DFT results

Formula, Symmetry, System, Functional, Remark, Result, observed
Ba2GdInSe5, "Cmc2_1, #36", -, r²SCAN+rVV10, -, volume 29.9 Å3/atom, "volume 29.57 Å³/atom (153 K, diffraction)"
Pr3BiO6, R-3, -, r²SCAN, -, CBM effective mass 7.40 m0, -
BC8 Si, -, under uniaxial strain of +3% in the [001] direction, GGA-PBEsol, "doubtful: differences from other cells or methods may come from unequal k-meshes, smearings or other settings", softest optical mode frequency at q = 0 (negative if unstable) 150.4 1/cm, -
glassy Hf2Si2N2O5, -, hafnium-on-silicon antisite defect, HSE, this method missed its lab check in oxides; a learned potential made the glass; only 3 of 6 sites gave a value, "standard deviation of the vertical +1 → 0 trap level above the valence band edge, taken over sites 0.10 eV; standard deviation of the vertical -1 → 0 trap level above the valence band edge, taken over sites 0.75 eV", -
Ni7GeSi2, "I4/mmm, #139", -, r²SCAN, -, C_abs/V of a small sphere in water (400–700 nm) 21 μm²/μm³; C_abs/V of a small sphere in water (700–1350 nm) 4.1 μm²/μm³, -
Li15PdTe8, "P4_2/mcm, #132", -, r²SCAN, -, net spin moment 0.00 μB per atom, -
TiMo3, Fm-3m, "(110) surface, 4.4 Å film", SCAN+rVV10, doubtful: it includes the strain energy of another functional's geometry, E_surf 2.94 J/m2, -
Ag3In(AsO4)2, "C2/m, #12", -, r²SCAN, -, magnitude of the As quadrupole coupling constant 17.8 MHz; highest ν_NQR(As) 9.95 MHz, -
YTaB4, "P6/mmm, #191", -, GGA-PBEsol, -, "bulk resistivity × MFP, basal plane 15.77 10⁻¹⁶ Ω m²; ρλ figure of merit for c-axis transport 29.08 10⁻¹⁶ Ω m²; isotropic Poisson ratio (VRH) 0.136; isotropic aggregate V_P 7.961 km/s; transverse wave speed c_T in a polycrystalline solid 5.168 km/s; Debye temperature from elastic constants 779.5 K", -
Tl3U3NpS8, R-3m, -, r²SCAN+rVV10, -, calculated insulating-spin bandgap 2.55 eV, -
MgAl5, Amm2, -, r²SCAN, -, electric field gradient (EFG) V_zz at magnesium nuclei 0.05 ×10²¹ V/m²; EFG asymmetry parameter η at the Mg site 0.14; magnitude of the Mg quadrupole coupling constant 0.227 MHz; highest ν_NQR(Mg) 0.068 MHz, -
BaUTiO6, "P2_1/c, #14", -, r²SCAN, -, mean Bader atomic volume of barium 25.3 Å3; mean Bader atomic volume of uranium 14.0 Å3; mean Bader atomic volume of titanium 7.7 Å3; mean Bader atomic volume of oxygen 15.4 Å3, -